DFT results

PdIn₂ [No. 70], (1 0 0) facet, 8.2 Å film | HSE06 | calculated band gap E_g: 0.00 eV
Ba₈AgGa₂ [No. 12] | r2SCAN+rVV10 | calculated band gap E_g: 0.00 eV
RaHBr [No. 129] | HSE06 | calculated band gap E_g: 4.35 eV
Ca₂Os₂Ge₂C [No. 12] | HSE06 | calculated band gap E_g: 0.00 eV
Sc3In [Pm-3m] | HSE06 | calculated band gap E_g: 0.00 eV
Zr2WSiGe [Pmc21], 2 + 2 superlattice | LDA | calculated band gap E_g: 0.00 eV
Al₄ZnGa [No. 123], on the lattice of Mg4ZnGa | rev-vdW-DF2 | calculated band gap E_g: 0.00 eV
In4Sb3As [P-43m] | r2SCAN+rVV10 | calculated band gap E_g: 0.00 eV
V₆CrAl [No. 38] | r2SCAN | calculated band gap E_g: 0.00 eV
CsCaH2F [P4/mmm] | HSE06 | calculated band gap E_g: 4.20 eV
BaSrPd [No. 216] | HSE06 | calculated band gap E_g: 0.00 eV
VO(AsO₄) [No. 14], start: r²SCAN | GW (G0W0@r2SCAN) | calculated band gap E_g: 4.38 eV
AcFeIO₆ [No. 149] | r2SCAN | calculated band gap E_g: 0.53 eV
Ta₁.₅Sb₀.₅O₅ [No. 15], random alloy | HSE06 | calculated band gap E_g: 4.35 eV
Ni₃V₂O₈ [No. 14] | HSE06 | calculated band gap E_g: 4.16 eV; vs measured: Ni3V2O8 (Kagome staircase, commensurate antiferromagnetic state, Cmce): band gap = 2.35 eV (single crystal, 1.6 K, optical absorption)
Ca2HBr2F [P42/nmc] | HSE06 | calculated band gap E_g: 5.48 eV
Ni₃Te₂Se₄ [No. 12], (1 1 0) facet, 7.2 Å film | r2SCAN | calculated band gap E_g: 0.00 eV
Y₅AlTe₄ [No. 87] | HSE06 | calculated band gap E_g: 0.00 eV
FrAtCl₂ [No. 166] | HSE06 | calculated band gap E_g: 3.02 eV
OsI2F2 [Cmmm] | HSE06 | calculated band gap E_g: 1.66 eV
ScCuPtSn [No. 216] | r2SCAN+rVV10 | calculated band gap E_g: 0.00 eV
Cu₂PdSnS₄ [No. 121] | HSE06 | calculated band gap E_g: 0.00 eV
Mg4CuGa [I422], +2.4% biaxial strain in the (110) plane | rSCAN | calculated band gap E_g: 0.00 eV
BaEu₂PdO₅ [No. 127] | HSE06 | calculated band gap E_g: 2.32 eV
AlGa₂PAs₂ [No. 119], +3% uniaxial strain along [100] | r2SCAN | calculated band gap E_g: 1.49 eV
Cs3V5O14 [P31m] | HSE06 | calculated band gap E_g: 3.46 eV
Ba₅InTe₆ [No. 12] | HSE06 | calculated band gap E_g: 0.48 eV
Ba₆Zn₆ZrS₁₄ [No. 140] | HSE06 | calculated band gap E_g: 2.66 eV
Bi₃SbSe₆ [No. 26] | HSE06 | calculated band gap E_g: 1.37 eV
Ta₂HfC₃ [No. 71], on the lattice of Ta2TiC3 | HSE06 | calculated band gap E_g: 0.00 eV
Ga2B2AsP3 [Pm] | r2SCAN+SOC | calculated band gap E_g: 0.67 eV
LiNaMoS4 [I-4] | r2SCAN50 | calculated band gap E_g: 4.80 eV